Computed values

Q: What does r2SCAN meta-GGA give for SrCuAs (P-6m2)?
A: The shear modulus is 42.9 GPa, the Young's modulus is 105 GPa, the Poisson ratio is 0.23, the density is 5.58 g/cm³, the hydrostatic bulk modulus is 62.9 GPa and the universal anisotropy index is 0.34.

Task: estimate the r2SCAN+rVV10 result for the potassium silver rhodium bromide K2AgRhBr6 (P-3m1).
Answer: field gradient Vzz (K) 0.63 ×10²¹ V/m², field gradient's asymmetry (K) 0.00, quadrupole coupling size (K) 0.917 MHz, highest NQR line (K) 0.459 MHz, field gradient Vzz (Ag) -1.99 ×10²¹ V/m² and field gradient's asymmetry (Ag) 0.00

Q: What does HSE06 hybrid DFT give for Ge5Te4Se (I4/mmm)?
A: The calculated least direct gap is 0.36 eV, the calculated band gap with spin-orbit coupling is 0.21 eV and the calculated least direct gap with spin-orbit coupling is 0.21 eV.

Task: estimate the r2SCAN meta-GGA result for cubic zirconium tungstate (P2_13).
Answer: volume 17.8 Å³/atom
In experiments on ZrW2O8 (P213), the volume is 17.44 Å³/atom (diffraction).

Task: estimate the r2SCAN+rVV10 result for the (110) face of chalcopyrite SnMgAs2 (I-42d).
Answer: surface ionization energy 5.43 eV

Task: estimate the r2SCAN+rVV10 result for the lanthanum europium selenide LaEuSe2 (R-3m).
Answer: nearest neighbours (Eu–Se) 3.02 Å and nearest neighbours (La–Se) 3.05 Å

Q: What does PBE0 give for the barium strontium rhodium oxide Ba8Sr23RhO32 (Pmmm)?
A: The calculated band gap is 3.60 eV.

Task: estimate the HSE06 hybrid DFT result for orthorhombic LaInO3 (Pnma) (-0.75% uniaxial strain along [100]).
Answer: calculated smallest direct gap 4.354 eV, energy relative to the unstrained cell 0.409 meV/atom and uniaxial stress, positive in tension -1.245 GPa

Task: estimate the r2SCAN+rVV10 result for the actinium indium plutonium telluride AcIn2PuTe4 (P2/m).
Answer: electron mass (along b) 5.1 m_e, electron mass (at 14° from [101]) 21 m_e and electron mass (at 11° from [10−1]) 49 m_e

Q: What does r2SCAN with HSE06 band edges give for an indium-on-strontium antisite in double perovskite NbInSr2O6 (P2_1/c) (under the most favorable growth conditions for the defect)?
A: The formation energy with Fermi level at valence band top (charge +1) is -2.09 eV, the formation energy with Fermi level at valence band top (charge 0) is 1.75 eV and the formation energy with Fermi level at valence band top (charge -1) is 5.01 eV.

Q: What does r2SCAN meta-GGA give for Y3Mg3AuZn2 intermetallic (P-62m)?
A: The interband ε2 (3 eV) is 7.9 and the interband ε2 (5 eV) is 6.6.

Q: What does DFT (PBEsol) give for NaLiSe (F-43m)?
A: The formation energy is -1.09 eV/atom.

Q: What does r2SCAN meta-GGA give for AlSrB3O7 (Cmme) (temp. 300 K)?
A: The median free path (heat carriers) is 58 nm, the median speed (heat carriers) is 4.7 km/s and the median lifetime (heat carriers) is 11 ps.

Task: estimate the r2SCAN meta-GGA result for Zr5Co5Bi3 (R3m).
Answer: net magnetic moment 0.15 μB/atom

Q: What does r2SCAN meta-GGA give for BaPt3Cu2 intermetallic (P6/mmm)?
A: The volume is 18.0 Å³/atom.

Task: estimate the r2SCAN meta-GGA result for the lanthanum aluminum oxide La3AlO6 (Cmc2_1) (temp. 600 K).
Answer: frequency below which heat is carried (50%) 48 cm-1 and frequency below which heat is carried (90%) 304 cm-1

Task: estimate the r2SCAN meta-GGA result for the rhodium palladium germanide RhPdGe2 (Pmc2_1).
Answer: plasma frequency 3.63 eV, rms Fermi velocity 4.97 ×10⁵ m/s, resistivity times mean free path 21.8 ×10⁻¹⁶ Ω m², lowest plasma frequency 2.43 eV, highest plasma frequency 4.87 eV and resistivity times mean free path along best axis 14.0 ×10⁻¹⁶ Ω m²

Q: What does r2SCAN meta-GGA give for the aluminum silicide Al5Si (P-62m)?
A: The colour CIELAB (L*) is 97, the colour CIELAB (a*) is 0.00, the colour CIELAB (b*) is 0.00 and the colour CIELAB (C*) is 0.00.

Task: estimate the r2SCAN+rVV10 result for the (001) face of magnesium cadmium zinc telluride MgCd2ZnTe4 (I-4) (outermost layer a half-occupied layer of CdZn, subsurface 2 Te, from the bulk band edges).
Answer: surface electron affinity 4.14 eV

Q: What does r2SCAN+rVV10 give for KLa4Ti12Bi18 (Cmmm)?
A: The mean surface energy of the equilibrium shape is 0.51 J/m², the share of the equilibrium shape on its main form of face is 65 %, the flatness of the equilibrium shape is 3.59, the elongation of the equilibrium shape is 1.03, the sphericity of the equilibrium shape is 0.70 and the formation energy of a 5 nm particle is -0.408 eV per atom.

Q: What does r2SCAN meta-GGA give for Ge3Sn4 (P-3m1)?
A: The formation energy is 0.26 eV/atom.

Task: estimate the r2SCAN+rVV10 result for HPOI3AsF6 (Pnma).
Answer: formation energy -1.58 eV/atom

Q: What does r2SCAN meta-GGA give for Ge3MoN4 (P63)?
A: The formation energy is 0.11 eV/atom.

Q: What does r2SCAN+rVV10 give for the silver bismuth selenide AgBi5Se8 (F-43m)?
A: The mean Bader charge (Ag) is 0.40 e, the mean Bader charge (Bi) is 1.17 e and the mean Bader charge (Se) is -0.78 e.

Q: What does r2SCAN meta-GGA give for Sr2Ir2Ga intermetallic (C2/c)?
A: The colour CIELAB (L*) is 73, the colour CIELAB (a*) is -2, the colour CIELAB (b*) is 1 and the colour CIELAB (C*) is 2.

Task: estimate the HSE06 hybrid DFT result for the erbium manganese oxide Er2Mn2O7 (Fd-3m) (remark: 4f levels left out).
Answer: calculated band gap 2.69 eV

Task: estimate the r2SCAN meta-GGA result for SrZnSn3 intermetallic (I4mm).
Answer: colour CIELAB (L*) 82, colour CIELAB (a*) 0.00, colour CIELAB (b*) -2 and colour CIELAB (C*) 2

Task: estimate the DFT-LDA result for NaAlSnTeSe3 (P1).
Answer: mean electron effective mass 0.49 m_e

Q: What does r2SCAN meta-GGA give for TlZrTaO6 (P42nm)?
A: The energy above hull is 57 meV/atom, the cohesive energy is 6.27 eV/atom, the density is 8.13 g/cm³ and the formation energy with spin-orbit coupling is -2.614 eV/atom.

Task: estimate the r2SCAN meta-GGA result for SrPd5 intermetallic (P6/mmm).
Answer: plasma frequency 4.51 eV, rms Fermi velocity 4.05 ×10⁵ m/s, resistivity times mean free path 10.6 ×10⁻¹⁶ Ω m², lowest plasma frequency 4.13 eV, highest plasma frequency 5.18 eV and resistivity times mean free path along best axis 7.45 ×10⁻¹⁶ Ω m²

Q: What does r2SCAN meta-GGA give for Mg2Ir3Zn3 intermetallic (Amm2)?
A: The absorption of a small sphere in water (400 to 700 nm) is 21 μm²/μm³ and the absorption of a small sphere in water (700 to 1350 nm) is 5.7 μm²/μm³.

Q: What does r2SCAN+U give for the cesium iron fluoride Cs3Fe2F9 (P6_3/mmc) (temp. 300 K)?
A: The frequency below which heat is carried (50%) is 37 cm-1 and the frequency below which heat is carried (90%) is 243 cm-1.